First-principles data

Calculations on Sr19In8N7 (Fm-3m) with r2SCAN+rVV10 (remark: has imaginary modes) yield a phonon cutoff frequency of 461 cm^-1.
Calculations on CsGdP4O12 (P21/c) with r2SCAN meta-GGA yield a phonon cutoff frequency of 1329 cm^-1, a maximum longitudinal phonon frequency at the Gamma point of 1323 cm^-1, an average phonon frequency ⟨ω⟩ of 504 cm^-1, a θD (from mean phonon frequency) of 967 K, a maximum phonon gap width Δω_max of 94 cm^-1 and a vibrational energy at 0 K of 93.8 meV/atom.
With r2SCAN+U, we obtain for TbCrTeO6 (P-31c) a phonon cutoff frequency of 745 cm^-1, an average phonon frequency ⟨ω⟩ of 394 cm^-1, a θD (from mean phonon frequency) of 756 K, a maximum phonon gap width Δω_max of 67 cm^-1, a vibrational energy at 0 K of 73.3 meV/atom and a heat capacity per unit mass at constant volume and 298 K of 0.376 J g⁻¹ K⁻¹.
Measurements on TiAl3 (I4/mmm) find a Debye temperature of 681 K (single crystal, 295 K, from elastic constants, ultrasonic velocities). With r2SCAN meta-GGA, we obtain for D022 titanium trialuminide (I4/mmm) a phonon cutoff frequency of 392 cm^-1, an average phonon frequency ⟨ω⟩ of 265 cm^-1, a θD (from mean phonon frequency) of 508 K, a maximum phonon gap width Δω_max of 0 cm^-1, a vibrational energy at 0 K of 49.2 meV/atom and a heat capacity per unit mass at constant volume and 298 K of 0.673 J g⁻¹ K⁻¹.
With r2SCAN meta-GGA, we obtain for SiO2 (C2221) a phonon cutoff frequency of 1284 cm^-1 and a maximum longitudinal phonon frequency at the Gamma point of 1284 cm^-1.
Calculations on Sc3SnO (P4/mbm) with r2SCAN meta-GGA yield a phonon cutoff frequency of 407 cm^-1, an average phonon frequency ⟨ω⟩ of 216 cm^-1, a θD (from mean phonon frequency) of 415 K, a maximum phonon gap width Δω_max of 27 cm^-1, a vibrational energy at 0 K of 40.2 meV/atom and a heat capacity per unit mass at constant volume and 298 K of 0.417 J g⁻¹ K⁻¹.
Calculations on TiV2C2 (Immm) with r2SCAN meta-GGA yield a phonon cutoff frequency of 720 cm^-1, an average phonon frequency ⟨ω⟩ of 429 cm^-1, a θD (from mean phonon frequency) of 824 K, a maximum phonon gap width Δω_max of 225 cm^-1, a vibrational energy at 0 K of 79.9 meV/atom and a heat capacity per unit mass at constant volume and 298 K of 0.500 J g⁻¹ K⁻¹.
With r2SCAN+U, we obtain for delafossite silver iron oxide (R-3m) a phonon cutoff frequency of 665 cm^-1, an average phonon frequency ⟨ω⟩ of 306 cm^-1, a θD (from mean phonon frequency) of 587 K, a maximum phonon gap width Δω_max of 7 cm^-1, a vibrational energy at 0 K of 56.9 meV/atom and a heat capacity per unit mass at constant volume and 298 K of 0.413 J g⁻¹ K⁻¹.
With r2SCAN meta-GGA, we obtain for Zn2(PO4)(OH) (P-1) a phonon cutoff frequency of 3637 cm^-1, an average phonon frequency ⟨ω⟩ of 579 cm^-1, a θD (from mean phonon frequency) of 1110 K, a maximum phonon gap width Δω_max of 2484 cm^-1, a vibrational energy at 0 K of 107.6 meV/atom and a heat capacity per unit mass at constant volume and 298 K of 0.599 J g⁻¹ K⁻¹.
With r2SCAN meta-GGA, we obtain for SrMg2Au (Cmcm) a phonon cutoff frequency of 246 cm^-1, an average phonon frequency ⟨ω⟩ of 135 cm^-1, a θD (from mean phonon frequency) of 260 K, a maximum phonon gap width Δω_max of 18 cm^-1, a vibrational energy at 0 K of 25.2 meV/atom and a heat capacity per unit mass at constant volume and 298 K of 0.287 J g⁻¹ K⁻¹.
Calculations on Ba2MgBiAs (Cmc21) with r2SCAN+rVV10 yield a phonon cutoff frequency of 245 cm^-1, a maximum longitudinal phonon frequency at the Gamma point of 245 cm^-1, an average phonon frequency ⟨ω⟩ of 112 cm^-1, a θD (from mean phonon frequency) of 214 K, a maximum phonon gap width Δω_max of 17 cm^-1 and a vibrational energy at 0 K of 20.8 meV/atom.
Calculations on Ca2AgRh3O8 (R3m) with r2SCAN meta-GGA (remark: may be too low, without LO-TO splitting) yield a phonon cutoff frequency of 632 cm^-1.
With r2SCAN meta-GGA, we obtain for CaGe(PO4)2 (C2/c) a phonon cutoff frequency of 1237 cm^-1, a maximum longitudinal phonon frequency at the Gamma point of 1237 cm^-1, an average phonon frequency ⟨ω⟩ of 506 cm^-1, a θD (from mean phonon frequency) of 971 K, a maximum phonon gap width Δω_max of 208 cm^-1 and a vibrational energy at 0 K of 94.2 meV/atom.
Calculations on BaY2S4 (Cmcm) with r2SCAN+rVV10 yield a phonon cutoff frequency of 365 cm^-1, a maximum longitudinal phonon frequency at the Gamma point of 365 cm^-1, an average phonon frequency ⟨ω⟩ of 181 cm^-1, a θD (from mean phonon frequency) of 348 K, a maximum phonon gap width Δω_max of 0 cm^-1 and a vibrational energy at 0 K of 33.7 meV/atom.
With r2SCAN meta-GGA, we obtain for BaGa2H2 (P-3m1) (remark: may be too low, without LO-TO splitting) a phonon cutoff frequency of 1516 cm^-1.
With r2SCAN meta-GGA, we obtain for EuTiO3Cl (C2/m) a phonon cutoff frequency of 782 cm^-1, a maximum longitudinal phonon frequency at the Gamma point of 782 cm^-1, an average phonon frequency ⟨ω⟩ of 309 cm^-1, a θD (from mean phonon frequency) of 593 K, a maximum phonon gap width Δω_max of 0 cm^-1 and a vibrational energy at 0 K of 57.5 meV/atom.
Calculations on ordered MgGeAs1.5P0.5 (C2) with r2SCAN meta-GGA yield a phonon cutoff frequency of 381 cm^-1, a maximum longitudinal phonon frequency at the Gamma point of 381 cm^-1, an average phonon frequency ⟨ω⟩ of 206 cm^-1, a θD (from mean phonon frequency) of 395 K, a maximum phonon gap width Δω_max of 24 cm^-1 and a vibrational energy at 0 K of 38.2 meV/atom.
Calculations on Ba2CuWO6 (I4/mmm) with r2SCAN meta-GGA yield a phonon cutoff frequency of 820 cm^-1, an average phonon frequency ⟨ω⟩ of 302 cm^-1, a θD (from mean phonon frequency) of 579 K, a maximum phonon gap width Δω_max of 60 cm^-1, a vibrational energy at 0 K of 56.1 meV/atom and a heat capacity per unit mass at constant volume and 298 K of 0.328 J g⁻¹ K⁻¹.
With r2SCAN meta-GGA, we obtain for La2CuS4 (P21/c) a phonon cutoff frequency of 463 cm^-1, an average phonon frequency ⟨ω⟩ of 178 cm^-1, a θD (from mean phonon frequency) of 341 K, a maximum phonon gap width Δω_max of 125 cm^-1, a vibrational energy at 0 K of 33.1 meV/atom and a heat capacity per unit mass at constant volume and 298 K of 0.345 J g⁻¹ K⁻¹.
Calculations on SnO(SeO3) (Ima2) with r2SCAN meta-GGA yield a phonon cutoff frequency of 925 cm^-1, a maximum longitudinal phonon frequency at the Gamma point of 925 cm^-1, an average phonon frequency ⟨ω⟩ of 369 cm^-1, a θD (from mean phonon frequency) of 708 K, a maximum phonon gap width Δω_max of 17 cm^-1 and a vibrational energy at 0 K of 68.6 meV/atom.
With r2SCAN meta-GGA, we obtain for Ba2HfSnO6 (Fm-3m) a phonon cutoff frequency of 784 cm^-1, an average phonon frequency ⟨ω⟩ of 293 cm^-1, a θD (from mean phonon frequency) of 563 K, a maximum phonon gap width Δω_max of 91 cm^-1, a vibrational energy at 0 K of 54.6 meV/atom and a heat capacity per unit mass at constant volume and 298 K of 0.307 J g⁻¹ K⁻¹.
With r2SCAN meta-GGA, we obtain for ordered Mg0.5Zn0.5Ag (Fm-3m) a phonon cutoff frequency of 249 cm^-1, an average phonon frequency ⟨ω⟩ of 132 cm^-1, a θD (from mean phonon frequency) of 252 K, a maximum phonon gap width Δω_max of 94 cm^-1, a vibrational energy at 0 K of 24.5 meV/atom and a heat capacity per unit mass at constant volume and 298 K of 0.313 J g⁻¹ K⁻¹.
Calculations on Na2Er2B2TeO10 (P21/c) with r2SCAN meta-GGA yield a phonon cutoff frequency of 1473 cm^-1, a maximum longitudinal phonon frequency at the Gamma point of 1468 cm^-1, an average phonon frequency ⟨ω⟩ of 443 cm^-1, a θD (from mean phonon frequency) of 849 K, a maximum phonon gap width Δω_max of 213 cm^-1 and a vibrational energy at 0 K of 82.3 meV/atom.
With r2SCAN+U, we obtain for K2Li3FeO4 (P21/c) a phonon cutoff frequency of 696 cm^-1, a maximum longitudinal phonon frequency at the Gamma point of 694 cm^-1, an average phonon frequency ⟨ω⟩ of 333 cm^-1, a θD (from mean phonon frequency) of 639 K, a maximum phonon gap width Δω_max of 0 cm^-1 and a vibrational energy at 0 K of 61.9 meV/atom.
With r2SCAN meta-GGA, we obtain for Ag2MgGeS4 (Pmn21) a phonon cutoff frequency of 420 cm^-1, a maximum longitudinal phonon frequency at the Gamma point of 417 cm^-1, an average phonon frequency ⟨ω⟩ of 199 cm^-1, a θD (from mean phonon frequency) of 381 K, a maximum phonon gap width Δω_max of 24 cm^-1 and a vibrational energy at 0 K of 37.0 meV/atom.
Calculations on Y5Ge2O12 (C2/m) with r2SCAN meta-GGA (remark: may be too low, without LO-TO splitting) yield a phonon cutoff frequency of 681 cm^-1.
Calculations on NiTaO4 (I41md) with r2SCAN+U yield a phonon cutoff frequency of 849 cm^-1, an average phonon frequency ⟨ω⟩ of 369 cm^-1, a θD (from mean phonon frequency) of 709 K, a maximum phonon gap width Δω_max of 74 cm^-1, a vibrational energy at 0 K of 68.7 meV/atom and a heat capacity per unit mass at constant volume and 298 K of 0.372 J g⁻¹ K⁻¹.